Computed values

Task: estimate the r2SCAN meta-GGA result for tetragonal CuNi₆Co (P4/mmm).
Answer: energy above the ground-state hull 25 meV atom⁻¹, cohesive energy of the solid 4.55 eV atom⁻¹, D(EF) 0.81 per eV per atom, bare electronic specific heat coefficient γ 15.20 mJ/(mol K²) and ρ_calc 9.26 g cm⁻³

Task: estimate the r2SCAN meta-GGA result for rhombohedral SnY₂S (R3m).
Answer: energy above the ground-state hull 138 meV atom⁻¹, cohesive energy of the solid 5.07 eV atom⁻¹, D(EF) 0.55 per eV per atom, bare electronic specific heat coefficient γ 5.20 mJ/(mol K²), ρ_calc 5.48 g cm⁻³ and DFT+SOC formation energy -1.453 eV atom⁻¹

Task: estimate the r2SCAN meta-GGA result for Au₈Al₃ with 4 of 32 Au atoms replaced by Pt.
Answer: relative formation volume ΔVf/V_elements -2.08 %, heat of formation (ΔH_form) -0.346 eV/atom and reaction energy for formation from competing phases 0.047 eV/atom

Q: What does r2SCAN+rVV10 give for tetragonal HfBa₄As₄ (P4₂/nmc)?
A: The vibrational entropy at 50 K is 77.4 J/(mol K), the vibrational entropy at 100 K is 183.6 J/(mol K), the vibrational entropy at 200 K is 322.2 J/(mol K), the vibrational entropy at 298 K is 407.7 J/(mol K), the vibrational entropy at 600 K is 562.5 J/(mol K) and the vibrational entropy at 1000 K is 676.8 J/(mol K).

Task: estimate the r2SCAN meta-GGA result for tetragonal Ir₃MgY₂Si₄ (P4̄m2).
Answer: energy above the ground-state hull 72 meV atom⁻¹, cohesive energy of the solid 5.94 eV atom⁻¹, D(EF) 0.41 per eV per atom, bare electronic specific heat coefficient γ 9.7 mJ/(mol K²), ρ_calc 8.60 g cm⁻³ and DFT+SOC formation energy -0.940 eV atom⁻¹

Task: estimate the PBEsol+DMFT result for B19 TiPt (Pmma).
Answer: electronic specific heat coefficient Cel/T 5.730 mJ/(mol K²)

Task: estimate the r2SCAN meta-GGA result for Hf3SiN (Cmcm).
Answer: energy above the ground-state hull 0.0 meV atom⁻¹, cohesive energy of the solid 6.96 eV atom⁻¹, D(EF) 0.40 per eV per atom, bare electronic specific heat coefficient γ 4.70 mJ/(mol K²), ρ_calc 12.13 g cm⁻³ and DFT+SOC formation energy -1.249 eV atom⁻¹

Experimentally, CuGaTe2 (I-42d) has a linear thermal expansion coefficient of 6.9 10⁻⁶/K (chalcopyrite, 300 K).
Q: What does r2SCAN meta-GGA give for chalcopyrite CuGaTe2 (I-42d)?
A: The isotropically averaged linear thermal expansion coefficient (TEC) at 300 K is 9.593 10⁻⁶/K, the macroscopic Grüneisen parameter at 300 K is 1.078, the Cp at 300 K is 96.88 J/(mol K) and the S at 298.15 K is 160.56 J/(mol K).

Task: estimate the r2SCAN meta-GGA result for monoclinic TaLa₂NaO₆ (P2₁/c).
Answer: heat capacity at 50 K and constant volume 42 J/(mol K), heat capacity at 100 K and constant volume 97 J/(mol K), heat capacity at 200 K and constant volume 169 J/(mol K), heat capacity at 298 K and constant volume 203 J/(mol K), heat capacity at 600 K and constant volume 236 J/(mol K) and heat capacity at 1000 K and constant volume 244 J/(mol K)

Task: estimate the r2SCAN meta-GGA result for orthorhombic RuO₂F (Pnna).
Answer: heat capacity at 50 K and constant volume 11.6 J/(mol K), heat capacity at 100 K and constant volume 29.6 J/(mol K), heat capacity at 200 K and constant volume 58.8 J/(mol K), heat capacity at 298 K and constant volume 75.2 J/(mol K), heat capacity at 600 K and constant volume 92.0 J/(mol K) and heat capacity at 1000 K and constant volume 96.8 J/(mol K)

Q: What does r2SCAN+rVV10 give for tetragonal YLa₂Sb₂ (P4/mbm)?
A: The energy above the ground-state hull is 4 meV atom⁻¹, the cohesive energy of the solid is 4.91 eV atom⁻¹, the D(EF) is 0.72 per eV per atom, the bare electronic specific heat coefficient γ is 8.50 mJ/(mol K²), the ρ_calc is 6.44 g cm⁻³ and the DFT+SOC formation energy is -1.237 eV atom⁻¹.

Task: estimate the PBEsol+DMFT result for monoclinic MoGeO₂ (C2/m).
Answer: electronic specific heat coefficient Cel/T 3.692 mJ/(mol K²)

Q: What does r2SCAN meta-GGA give for rhombohedral Sm₃Ce₅N₈ (R3̄m)?
A: The energy above the ground-state hull is 2 meV atom⁻¹, the D(EF) is 0.70 per eV per atom, the bare electronic specific heat coefficient γ is 26.4 mJ/(mol K²), the ρ_calc is 8.07 g cm⁻³ and the total magnetization excluding the 4f moments of samarium is 0.00 μB per formula unit.

Task: estimate the r2SCAN meta-GGA result for trigonal CuPd₃Sc₂ (P3̄m1).
Answer: energy above the ground-state hull 61 meV atom⁻¹, cohesive energy of the solid 4.76 eV atom⁻¹, D(EF) 0.59 per eV per atom, bare electronic specific heat coefficient γ 8.40 mJ/(mol K²) and ρ_calc 8.09 g cm⁻³

Experiment gives NaReO4 (I41/a) a heat capacity of 116 J/(mol K) (298.15 K, low-temperature calorimetry).
Q: What does r2SCAN+rVV10, harmonic, at constant volume give for scheelite-type sodium rhenate(VII) (NaReO4)?
A: The isochoric heat capacity at 298 K from r2SCAN harmonic lattice dynamics is 112.2 J/(mol K).

Task: estimate the r2SCAN+rVV10 result for monoclinic CrNiTe₄ (C2/m).
Answer: energy above the ground-state hull 37 meV atom⁻¹, cohesive energy of the solid 3.39 eV atom⁻¹, D(EF) 0.37 per eV per atom, bare electronic specific heat coefficient γ 5.22 mJ/(mol K²), ρ_calc 6.93 g cm⁻³ and DFT+SOC formation energy -0.281 eV atom⁻¹